[r2SCAN, from the optical spectrum] PdPo3Te2 in P-3m1, No. 164: Drude plasma energy ħω_p = 4.70 eV
[a learned potential] VFe3Li4O8 in R-3m, No. 166, pair: Fe Li: lowest antisite-pair formation energy from a machine-learning interatomic potential = 0.28 eV, ΔE of the lowest-energy competing ordering in a small cell (machine-learning potential) = 1 meV per atom
[PBE+D3(BJ)] MoW2S3Se3 in Cm, No. 8, two-dimensional structure, 1 layer: cleaving energy = 0.5 J/m2
[r2SCAN+U] NiBa2O4 in Pmn21, No. 31: calculated smallest valence-to-conduction band separation at the same k-point = 0.53 eV
[PBE] octalithium plumbate in R-3, No. 148, +1.6% uniaxial strain along [0001] (remark: doubtful): hole conductivity effective mass (directional harmonic mean) = 1.563 m₀
[PBEsol] zinc-blende boron monophosphide in F-43m, No. 216: cell volume per atom = 12 A^3/atom; vs experiment: volume = 11.77 Å³/atom (diffraction)
[r2SCAN] TaRhAl2 in P4/mmm, on the lattice of TaRhCo2: lowest optical-branch frequency at the BZ center (negative for an imaginary mode) = 197.2 1/cm
[PBEsol] NbCaB4 in P6/mmm, No. 191: ρ_calc = 4.73 g/cm³, electronic density of states at the Fermi level N(E_F) = 0.42 per eV per atom
[r2SCAN] Ba2CuH6 in Fm-3m: cell volume per atom = 14 A^3/atom
[GW (G0W0@PBE)] ordered Mg0.5Zn0.5O in P3m1, No. 156: calculated E_g = 3.6 eV; vs experiment: Mg0.5Zn0.5O (alloy): band gap = 4.5 eV (film)
[DD-r2SCANH with spin-orbit coupling] hexagonal barium metatitanate in P63/mmc, No. 194: DD-r²SCANH direct–fundamental gap difference E_g,dir − E_g = 0.00 eV
[r2SCAN+rVV10] Cs6AsBr2Cl in P21/c: ρ_calc = 3.54 g/cm³, energy relative to competing phases = 100 meV per atom, E_coh per atom = 2.58 eV atom⁻¹
[r2SCAN+rVV10] Th2GeSi3 in Imm2: magnetic moment per atom = 0.0 μB/atom
[PET-OMAD-S (machine-learned potential)] rock-salt AgBr in Fm-3m: cell volume per atom = 23 A^3/atom; vs experiment: volume = 24.07 Å³/atom (diffraction)
[PBE] TlNi5KS2 in P4/mmm, No. 123, (001)-oriented surface, no spin: specific surface energy = 0.3 J/m2
[PBEsol] O3-ScNaO2: lowest optical-branch frequency at the BZ center (negative for an imaginary mode) = 167.9 1/cm, average κ_L at 300 K = 11.48 W m-1 K-1, phonon thermal conductivity perpendicular to the c-axis at 300 K = 14.12 W m-1 K-1, c-axis κ_lat at 300 K = 6.218 W m-1 K-1, direction-averaged lattice contribution to the thermal conductivity at 300 K with every element isotopically pure = 11.49 W m-1 K-1
[r2SCAN+rVV10] CuReZrHf in F-43m, No. 216: magnetic moment per atom = 0.0 μB/atom
[r2SCAN] Be2EuSi2O7 in C2, No. 5: ρ_calc = 4.38 g/cm³, energy relative to competing phases = 7 meV per atom, E_coh per atom = 6.34 eV atom⁻¹
[r2SCAN] iron monosilicide in P21/c, No. 14, no spin: formation enthalpy = -0.2 eV atom⁻¹; vs experiment: FeSi (P213): formation enthalpy = -78.5 kJ/mol (298 K)
[HSEsol] Cu2CsSb in Fd-3m, No. 227: calculated smallest valence-to-conduction band separation at the same k-point = 1.97 eV, ρ_calc = 3.71 g/cm³, energy relative to competing phases = 322 meV per atom
[r2SCAN+rVV10] copper(II) sulphide in R-3m, No. 166: maximum directional plasma frequency ω_p,max = 4.75 eV, largest minus smallest principal plasma frequency = 3.07 eV
[r2SCAN] RhLi2F7 in C2/c, No. 15: maximum atomic magnetic moment μ_max = 0.98 μB, volume magnetization μ_0M = 0.00 T, energy by which FM order is favored over the best competing order = -2 meV per magnetic atom
[HSE06] KInC2O6 in R-3, No. 148: calculated smallest valence-to-conduction band separation at the same k-point = 5.99 eV, ρ_calc = 3.40 g/cm³, energy relative to competing phases = -106 meV per atom
[PBEsol] ScMgB4 in Pmmm, No. 47: calculated E_g = 0.0 eV